At the PBE level, BiAgSr (space group P63/mmc) shows an enthalpy of formation of -0.62 eV atom⁻¹.
According to r2SCAN, matlockite-type BaBrF (space group P4/nmm) has an ε_inf of 3.06, a minimum optical vibrational frequency of 75 cm⁻¹ and a maximum phonon frequency ω_max of 322 cm⁻¹.
According to r²SCAN+rVV10, LaIBr (space group P63mc) has a maximum local moment m_max of 0.34 μB, a spontaneous magnetization of 0.00 T and an energy by which FM order is favored over the best competing order of -2 meV per magnetic atom.
At the r²SCAN+rVV10 level, CaTe2Br (space group Cmcm) (wavelength: 633, thickness: 10) shows a smallest principal value of ħω_p of 0.10 eV, a width of the transparency window above the lowest plasmon of 0.00 eV, a reflectance R at λ = 633 nm of 69 %, a localised surface plasmon Q factor (−ε_1/ε_2) for 633 nm light of 6.37, a color coordinate L* of 86 and an a* value of -3.
At the r2SCAN level, YRbCs2I6 (space group Fm-3m) shows a ρ_calc of 3.71 g cm⁻³, an energy above the convex hull of competing phases of 42 meV/atom and an E_coh per atom of 3.08 eV atom⁻¹.
According to r2SCAN, Zn2CuPt2Pd (space group P4/mmm) has a ρ_calc of 13.86 g cm⁻³, an energy above the convex hull of competing phases of 14 meV/atom, an E_coh per atom of 4.20 eV atom⁻¹ and an electronic DOS g(E_F) of 0.27 per eV per atom.
According to r2SCAN, Pt2NiMgB (space group P-62m) has a ρ_calc of 12.29 g cm⁻³, an E_coh per atom of 5.27 eV atom⁻¹ and an electronic DOS g(E_F) of 0.27 per eV per atom.
At the PBEsol level, BeZn2S2Se (space group P3m1) (-1.5% biaxial strain in the (0001) plane) shows an E_strain of 4.331 meV/atom and a mean in-plane stress σ_∥ (positive = tensile) of -2.405 GPa.
According to PBE, MgGeN2 (space group R-3m) (-0.8% uniaxial strain along [0001]) has a volume per atom of 9.7 Å³/atom.
According to rev-vdW-DF2, a freestanding sheet of C (space group R-3m) (1 layer) has a cleavage energy of 0.32 J m⁻².
According to LDA, α-Ti (space group P63/mmc) has a theoretical E_g of 0.00 eV. As measured, it has a band gap of 0 eV (a metal, no gap).
According to r²SCAN+rVV10, V5Rb3O14 (space group P31m) (remark: without LO-TO splitting) has a highest phonon wavenumber at q = 0 (without LO–TO splitting) of 1011 cm⁻¹.
According to PBEsol+SOC, a substitutional Sn impurity at the As site (SnAs) (next to 6 Sc) in Sc3ThAs4 (space group Pm-3m) (12.5% Sn) has a D(E) averaged from about 0.4 eV below to about 0.4 eV above E_F of 0.316 states/eV per atom.
According to PBE, InS (space group C2/m) has an enthalpy of formation of -0.50 eV atom⁻¹. In the lab, InS (Pnnm) shows a formation enthalpy of -33.6 kcal/mol (298 K, combustion calorimetry).
At the r2SCAN level, TlCs3F6 (space group R-3c) shows a ρ_calc of 4.80 g cm⁻³, an energy above the convex hull of competing phases of -11 meV/atom and an E_coh per atom of 3.59 eV atom⁻¹.
At the PET-OMAD-S (machine-learned potential) level, BaAgAs (space group P63/mmc) shows an elastic constant C44 of 26.65 GPa, a Hill-averaged Poisson ratio of 0.250, a v_L (polycrystal) of 3.653 km/s, a transverse sound velocity v_t of the polycrystalline aggregate of 2.110 km/s and a Debye temperature (elastic) of 232.7 K.
According to r2SCAN, Ag4PrGe (space group R3m) (remark: 4f moments left out) has a magnetic moment per atom of 0.00 μB per atom.
According to PBE, η-Zn2Mg (space group P63/mmc) has a ρ_calc of 5.15 g cm⁻³, an E_coh per atom of 1.38 eV atom⁻¹ and an electronic DOS g(E_F) of 0.26 per eV per atom. In the lab, Zn2Mg (η', distorted Ni2In (B8_2) type, P21/m) shows a density of 4.34 g/cm³ (density from lattice constants, precipitate in Al-Zn-Mg alloy, electron diffraction).
At the r2SCAN level, IrRhSrSi2 (space group I-4m2) shows a ρ_calc of 8.14 g cm⁻³, an energy above the convex hull of competing phases of -6 meV/atom, an E_coh per atom of 5.72 eV atom⁻¹ and an electronic DOS g(E_F) of 0.24 per eV per atom.
At the PBEsol+DMFT at 600 K level, NbTiO4 (space group Cmmm) (double counting: following, kelvin: 600) shows a share of the density of states projected onto magnetic ions at the poorer gap edge in dynamical mean-field theory (0 if there is no gap or a wide band sets it) of 0.0 %.
At the PBE level, Na2LiBr3 (space group Cmc21) shows a shear modulus μ of 5.7 GPa and a Young's modulus of elasticity of 15 GPa.
At the HSE06 level, AlKH4 (space group P3221) shows a theoretical min. direct gap of 6.49 eV.
According to r²SCAN+rVV10, Ba2BrF3 (space group P-3m1) has an enthalpy of formation of -3.82 eV atom⁻¹.
At the r2SCAN level, Sc2Pt2Pb (space group P4/mbm) shows an enthalpy of formation of -1.06 eV atom⁻¹.